## V5MnRu4 (#123)
DFT-r2SCAN results
absorption of a small sphere in water (400 to 700 nm): 7.9 μm²/μm³
absorption of a small sphere in water (700 to 1350 nm): 4.3 μm²/μm³

## BeP2 (#14), at 300 kelvin
DFT-r2SCAN results
cubic forces at classical thermal displacements percent of harmonic: 14
four phonon percent of heat carrying phonons scattering: 4
tunnelling percent of conductivity: 0.00

## ordered Ag2Zn0.5Cd0.5AlTe4 (#5)
DFT-r2SCAN results
volume: 31 Å³ per atom

## Y6ZnAl5 (#65)
DFT-r2SCAN results
shear modulus: 40.3 GPa
Young's modulus: 101 GPa
Poisson ratio: 0.25
density: 4.36 g/cm³
hydrostatic bulk modulus: 66.4 GPa
universal anisotropy index: 2.9

## 3C-SiC, C_Si–C_Si center
DFT-HSE06 results
net spin moment (charge +2): 0 μB
net spin moment (charge +1): 1 μB
net spin moment (charge 0): 0 μB

## SrMoF6 (#2)
r2SCAN+U results
electron effective mass: 40.00 electron masses

## mullite-type Bi2Al4O9
DFT-r2SCAN results
field gradient Vzz (Bi): -55.0 ×10²¹ V/m²
field gradient's asymmetry (Bi): 0.23
quadrupole coupling size (Bi): 561 MHz
highest NQR line (Bi): 93.1 MHz
expt.: field gradient asymmetry 0.186 (for Bi, at 77 K, by ²⁰⁹Bi nuclear quadrupole resonance, on small single crystals), quadrupole coupling 626.4 MHz (for Bi, for ²⁰⁹Bi, at 77 K, by nuclear quadrupole resonance, on small single crystals)

## ZrMnGa2 (#123)
DFT-r2SCAN results
states at the Fermi level per eV per atom of its element (Zr 4d): 0.59
states at the Fermi level per eV per atom of its element (Mn 3d): 0.56
states at the Fermi level per eV per atom of its element (Ga 4s): 0.030
states at the Fermi level per eV per atom of its element (Ga 4p): 0.15